First-principles data

* LaFe$_{2}$P$_{2}$ (space group No. 139): r²SCAN computed band gap 0.00 eV [lab value: band gap = 0 eV (a metal, no gap)]